Calculated properties

r²SCAN predicts that the neutral nickel vacancy in L10 FeNi (Ni-rich limit) has a defect formation energy of 2.04 eV. r²SCAN gives 2H delafossite silver aluminate a bulk modulus divided by modulus of rigidity of 2.75, a longitudinal speed of sound of 6.42 km s⁻¹, a S-wave velocity V<sub>S</sub> of 3.18 km s⁻¹, an average speed of sound of 3.57 km s⁻¹, a Debye temperature of 477 K and a κ<sub>ph</sub>,min of 1.4 W/mK. r²SCAN gives VCrPt<sub>2</sub> (P4/mmm) a mean atoms-in-molecules (AIM) charge on V of 1.19 e, a mean atoms-in-molecules (AIM) charge on Cr of 0.90 e and a mean atoms-in-molecules (AIM) charge on Pt of -1.04 e. Boltzmann equation in r²SCAN gives RbEr2CuS4 (Cmcm) a wave-like tunneling fraction of the lattice thermal conductivity at 300 K from the Boltzmann transport equation with r2SCAN of 4.19 %, a ratio of maximum to minimum directional lattice thermal conductivity at 300 K from the Boltzmann transport equation with the r2SCAN functional of 1.99, a minimum over directions of the r2SCAN lattice thermal conductivity (LTC) at 300 K of 2.49 W/mK, a mean relative phonon linewidth at 300 K (BTE, r2SCAN) of 1.72 % and a Tr(κ<sub>L</sub>)/3 at 300 K from DFT (r2SCAN) and the Boltzmann transport equation of 3.37 W/mK. HISS gives KAgC<sub>2</sub> (P4/mmm) (biaxially strained by -1.5% in the (110) plane) (remark: without LO-TO splitting) a top zone-centre optical mode of 2152 cm^-1. In the lab, unstrained KAgC2 (P4/mmm) shows a highest zone-centre phonon of 1963 cm⁻¹ (Raman). r²SCAN+rVV10 gives a-Zr<sub>16.67</sub>Si<sub>16.67</sub>O<sub>66.67</sub> (remark: a learned potential made the glass) a c<sub>v</sub> (harmonic, 500 K) of 0.683 kJ/(kg K) and a c<sub>v</sub> (harmonic, 600 K) of 0.717 kJ/(kg K). r²SCAN with HSE06 band edges gives Cl on O's site in BaCa(CO3)2 (P21/m) (site 2e at 0.64 0.25 0.51) (remark: further charges may be stable) a number of unpaired electrons per defect of charge +1 of 0.00, a number of unpaired electrons per defect of charge 0 of 1 and a number of unpaired electrons per defect of charge -1 of 0.00. r²SCAN gives Li<sub>3</sub>ClI<sub>2</sub> (Imm2) (biaxially strained by -0.75% in the (001) plane) a computed minimum direct band gap of 4.840 eV. SOGGA predicts that hcp cadmium (P6<sub>3</sub>/mmc) (external pressure of 3 GPa) has a min. optical phonon freq. at Γ (imag. as negative) of 49.19 cm^-1. Stillinger-Weber (force field) predicts that Zn<sub>5</sub>S<sub>2</sub>SeTe<sub>2</sub> (R3m) (+1.5% strain applied along the [1-100] axis) has a min. optical phonon freq. at Γ (imag. as negative) of 42.51 cm^-1. MACE-MPA-0 (machine-learned potential) predicts that AlSn<sub>3</sub>Cu<sub>2</sub> (Fmm2) (-1.2% strain applied along the [010] axis) has a min. optical phonon freq. at Γ (imag. as negative) of 54.00 cm^-1. r²SCAN+rVV10 predicts that K2Y2NpS6 (C2/m) has an electron effective mass along the b axis of 2.0 m₀ and a m<sub>e</sub>* along a of 5.6 m₀. r²SCAN predicts that Fe3Ge (Pm-3m) has a compression modulus of 170 GPa. r²SCAN gives Mg<sub>2</sub>In<sub>3</sub>Ga<sub>2</sub> (P-1) a shortest Ga–Ga bond length of 2.54 angstrom, a NN In–Ga separation of 2.81 angstrom and a NN Mg–Ga separation of 2.86 angstrom. r²SCAN gives HfCoZn (Cmcm) (remark: without LO-TO splitting) a top zone-centre optical mode of 265 cm^-1. r²SCAN predicts that Pd<sub>3</sub>Cu<sub>2</sub>Ga (Cmmm) has a bare intraband plasma frequency ħω_p of 5.73 eV, a minimum unscreened plasma energy over polarizations of 4.91 eV, a −Re(ε)/Im(ε) at a wavelength of 633 nm of 0.36, a percentage of solar radiation absorbed by an opaque slab of 35 %, a luminous transmittance of a 10 nm thick film of 28 % and an energy width ΔE of the hyperbolic window of 0.00 eV. HSE gives Sr<sub>2</sub>HfAlO<sub>6</sub> (Fm-3m) a computed VBM–CBM gap of 0.00 eV. OFR2 gives TaTi<sub>2</sub>Ru<sub>3</sub> (P4/mmm) an E<sub>form</sub> of -0.63 eV/atom. r²SCAN predicts that Hf5MnRh4 (P4/mmm) has a real part of the dielectric function at 633 nm of -0.62 and an optical dielectric constant (imaginary part, 633 nm) of 15. r²SCAN+rVV10 gives amorphous 38ZnO-35.4SnO<sub>2</sub>-15.2In<sub>2</sub>O<sub>3</sub>-11.4Ga<sub>2</sub>O<sub>3</sub> (mol%) (remark: a learned potential made the glass) a c<sub>v</sub> (harmonic, 500 K) of 0.480 kJ/(kg K) and a c<sub>v</sub> (harmonic, 600 K) of 0.495 kJ/(kg K). r²SCAN gives Ti2Se (P63/mmc) (on the lattice of Hf2Se) a min. optical phonon freq. at Γ (imag. as negative) of 79.60 cm^-1. r²SCAN gives Ag<sub>2</sub>MnCr<sub>2</sub>S<sub>6</sub> (C2/m) an average on-site IFC (Ag) of 78 N/m, an average on-site IFC (Mn) of 212 N/m, an average on-site IFC (Cr) of 200 N/m and an average on-site IFC (S) of 152 N/m. r²SCAN gives Mg3Pd2Pt2 (C2/m) an average volume of magnesium atoms by Bader partitioning of 5.3 Å³, an average volume of palladium atoms by Bader partitioning of 22.4 Å³ and an average volume of platinum atoms by Bader partitioning of 24.1 Å³. GGA-PBEsol gives MgAu5 (P-62m) (remark: without LO-TO splitting) a top zone-centre optical mode of 224 cm^-1.